DFT results

Crystal & Symmetry & System & experiment & Method & Remark & Result \\
\hline
Pnma NiSi(111) on Fd-3m Ti2C(100) & - & - & - & r²SCAN+rVV10 & - & work of separation per unit area 3.46 J/m2; minimum interfacial distance 1.85 Å; work function difference (NiSi minus Ti$_2$C) 0.65 eV \\
VY$_3$O$_6$ & Cmc2$_1$, No. 36 & (110) facet, slab: large & - & the study of adsorption in HSE06+D4 (starting from r²SCAN's structures) & - & HSE06-D4 adsorption energy of OH -1.92 eV \\
Nb3Si & I-4 & - & - & r2SCAN & - & average Bader volume per Nb atom 16.6 Å3; average Bader volume per Si atom 18.5 Å3 \\
Fddd RuAl2(001) on F-43m GaP(100) & - & - & - & r²SCAN+rVV10 & - & minimum interfacial distance 2.27 Å \\
ordered Hf$_{0.5}$Ti$_{0.5}$O$_2$ & P2/c, No. 13 & - & - & r2SCAN & - & cell volume per atom 11.1 Å³ per atom \\
In$_2$Sr$_8$Ba & C2/m, No. 12 & - & - & r2SCAN & - & nearest-neighbour bond length d(Sr–In) 3.46 Å; nearest-neighbour bond length d(Ba–Sr) 4.19 Å \\
CdGa4As4S & R3m & - & - & r²SCAN shifted to the HSE06 gap & - & refractive index in the long-wavelength limit 3.10; electronic part of the relative permittivity (ε$_{el}$) 9.63; RI at 589 nm 3.52; Δn (long-wavelength limit) 0.053; birefringence at 589 nm 0.036; direct absorption onset at α = 1 μm⁻¹ 1.35 eV \\
CuBTe2 & I-42d & - & - & PBEsol & - & cell volume per atom 21.2 Å³ per atom \\
Sc$_2$BC$_2$ & I4/mmm, No. 139 & (001) facet, terminated by Sc over C & - & r2SCAN & - & direction-averaged surface stress (tensile positive) 4.4 N/m \\
InNi$_2$Ca$_6$ & Immm, No. 71 & - & - & r2SCAN & - & number of electrons in occupied 3d states per Ni atom 9.1; mean energy of the filled nickel 3d states measured from the Fermi level -1.53 eV; number of electrons in occupied 5s states per In atom 1.7; mean energy of the filled indium 5s states measured from the Fermi level -5.15 eV; number of electrons in occupied 5p states per In atom 3.7; mean energy of the filled indium 5p states measured from the Fermi level -1.14 eV \\
ZrN(100) (Fm-3m) grown on CaO$_2$(001) (I4/mmm) & - & - & - & r²SCAN+rVV10 & - & minimum interfacial distance 1.96 Å; potential step due to the interface dipole -3.56 eV \\
Al$_3$Zr$_5$ & I4/mcm, No. 140 & - & - & PBEsol & - & cell volume per atom 20.0 Å³ per atom \\
Rh$_3$Ti$_2$Y & P4/mmm, No. 123 & - & - & r2SCAN & - & formation energy from the elements -0.82 eV per atom \\
AlB2-type HfB$_2$ & P6/mmm, No. 191 & +1% axial strain in the [0001] direction & unstrained HfB2 (P6/mmm): volume 9.90 Å³/atom (diffraction) & CHGNet 0.3.0 (machine-learned potential) & - & cell volume per atom 10.0 Å³ per atom \\
YNaTe$_4$ & P4/nbm, No. 125 & - & - & r²SCANh & - & cell volume per atom 31.2 Å³ per atom \\
amorphous 34.2Al$_2$O$_3$·65.8SiO$_2$ & - & - & - & r²SCAN+rVV10 & a learned potential made the glass & dielectric constant (electronic part) 2.43; static dielectric constant 6.13 \\
InPd$_4$Mg & Cmmm, No. 65 & - & - & r2SCAN & - & ω$_p$ 6.41 eV; RMS Fermi velocity 8.55 ×10⁵ m/s; bulk resistivity × electron mean free path 11.0 ×10⁻¹⁶ Ω m²; plasma frequency along the direction where it is lowest 6.16 eV; max. plasma freq. 6.86 eV; resistivity–mean free path product along the best axis 9.81 ×10⁻¹⁶ Ω m² \\
K$_2$SHI & P2$_1$/m, No. 11 & - & - & HSE06 & - & calculated smallest valence-to-conduction band separation at the same k-point 4.70 eV; calculated E$_g$^SOC 4.58 eV; calculated smallest same-k valence-to-conduction gap with SOC 4.58 eV \\
C16H10Br2O3 & P-1 & - & - & r²SCAN+rVV10 & - & energy offset between the first and second valence bands 0.24 eV \\
RhNiRbS$_3$ & P2$_1$/m, No. 11 & - & - & r2SCAN & - & maximum sphere-projected spin moment 1.04 μ_B \\
CmIO$_5$ & C2/c, No. 15 & - & - & HSE06 & - & calculated smallest valence-to-conduction band separation at the same k-point 2.92 eV; calculated E$_g$^SOC 2.34 eV \\
CdSiAsP & I2$_1$2$_1$2$_1$, No. 24 & - & - & r2SCAN & - & cell volume per atom 22.6 Å³ per atom \\
Zn$_2$PCl & I-42d, No. 122 & - & - & HSEsol & - & calculated band-gap energy 2.82 eV \\
La4Bi2MgO4 & I4/mmm & - & - & HSE06 & - & calculated smallest valence-to-conduction band separation at the same k-point 0.59 eV \\